TM run on Hf2RhAu3 (P4mm, tetragonal), under uniaxial strain of +1% in the [110] direction finished: average volume per atom = 17.5 Å^3/atom
r2SCAN+U run on NiVF6 (P-1) finished: average volume per atom = 12.0 Å^3/atom
r2SCAN+rVV10 run on PaZrI6 (P-31m, trigonal) finished: average volume per atom = 41.2 Å^3/atom
GGA-PBEsol run on Ge3SeTe2 (Immm, orthorhombic) finished: average volume per atom = 24.3 Å^3/atom
r2SCAN+rVV10 run on HfTa2O7 (Pnma) finished: average volume per atom = 11.4 Å^3/atom
MACE-MPA-0 (machine-learned potential) run on MgAlY6C2 (P4/mmm, tetragonal), periodic 1/1 multilayer finished: average volume per atom = 23.7 Å^3/atom
r²SCAN run on PbCe2ThGe4O16 (P1, triclinic) finished: average volume per atom = 12.6 Å^3/atom
r²SCAN run on FeMnO3 (P21/m, monoclinic), external pressure of 4 GPa finished: average volume per atom = 10.0 Å^3/atom
r2SCAN+rVV10 run on BiAuCl6 (P-1, triclinic) finished: average volume per atom = 26.4 Å^3/atom; vs experiment: volume = 27.10 Å³/atom (diffraction)
r2SCAN+U run on KSrVF6 (P-31c, trigonal) finished: average volume per atom = 17.2 Å^3/atom
HSE run on stibnite Sb2S3 finished: average volume per atom = 26.1 Å^3/atom; vs experiment: volume = 24.25 Å³/atom (173 K, diffraction)
r²SCAN run on TaNi2Pd (I4/mmm, tetragonal) finished: average volume per atom = 13.1 Å^3/atom
GGA-PBEsol run on Cu4Ni2SiGeO10 (Cm, monoclinic), under uniaxial strain of +2.25% in the [001] direction (remark: doubtful) finished: average volume per atom = 11.4 Å^3/atom
PET-OMat-S+D3(BJ) (machine-learned potential) run on MgHgTe2 (P-4m2, tetragonal), biaxial ε∥ = +0.5%, (001) plane finished: average volume per atom = 34.1 Å^3/atom
r²SCAN run on ZrCuSiAs (P4/nmm, tetragonal) finished: average volume per atom = 16.2 Å^3/atom
r²SCAN run on Y6Ge2Se3S (C2/m, monoclinic) finished: average volume per atom = 24.2 Å^3/atom
r²SCAN run on K3AgCr2O8 (P-3m1) finished: average volume per atom = 15.7 Å^3/atom
HSE run on Ba7Cu8PtSi16O48 (P1, triclinic) finished: average volume per atom = 13.9 Å^3/atom
r2SCAN+rVV10 run on Na3Nd2DySe6 (C2/m) finished: average volume per atom = 26.2 Å^3/atom
r²SCAN run on MgRh3In2 (P-3m1, trigonal) finished: average volume per atom = 15.9 Å^3/atom
GAM run on Ba6Sr2MgCa3 (Imm2, orthorhombic) finished: average volume per atom = 52.5 Å^3/atom
r²SCAN run on YbBO3 (R-3c, rhombohedral) finished: average volume per atom = 11.4 Å^3/atom; vs experiment: YbBO3 (P63/mcm): volume = 10.53 Å³/atom (diffraction)
r2SCAN+rVV10 run on Ag(O2)F2 (C2/m, monoclinic) finished: average volume per atom = 14.7 Å^3/atom
GGA-PBEsol run on spinel CdIn2O4 (Fd-3m, cubic), under uniaxial strain of +0.5% in the [001] direction finished: average volume per atom = 13.9 Å^3/atom; vs experiment: unstrained CdIn2O4 (Fd-3m): volume = 13.75 Å³/atom (diffraction)
r²SCAN run on Ag3In (Pmm2, orthorhombic) finished: average volume per atom = 18.4 Å^3/atom; vs experiment: Ag3In (Pm-3m): volume = 17.79 Å³/atom (diffraction)
HSE run on β-GaS (P63/mmc) finished: average volume per atom = 24.2 Å^3/atom; vs experiment: volume = 21.57 Å³/atom (diffraction)
r2SCAN+rVV10 run on Cs2GdYTe4 (P-3m1, trigonal) finished: average volume per atom = 39.1 Å^3/atom
r2SCAN+SOC run on Ga3AlNP3 (Pmm2, orthorhombic) finished: average volume per atom = 17.8 Å^3/atom
GGA-PBEsol run on ScInN2 (P-4m2, tetragonal), under uniaxial strain of -0.75% in the [001] direction finished: average volume per atom = 14.7 Å^3/atom
PET-OMAD-S (machine-learned potential) run on Lu2SSe2 (Immm, orthorhombic) finished: average volume per atom = 25.5 Å^3/atom
r²SCAN run on Ni2S (C2/c, monoclinic) finished: average volume per atom = 12.9 Å^3/atom
r²SCAN run on Li2GeO3 (Cmc21, orthorhombic) finished: average volume per atom = 10.6 Å^3/atom; vs experiment: volume = 10.66 Å³/atom (diffraction)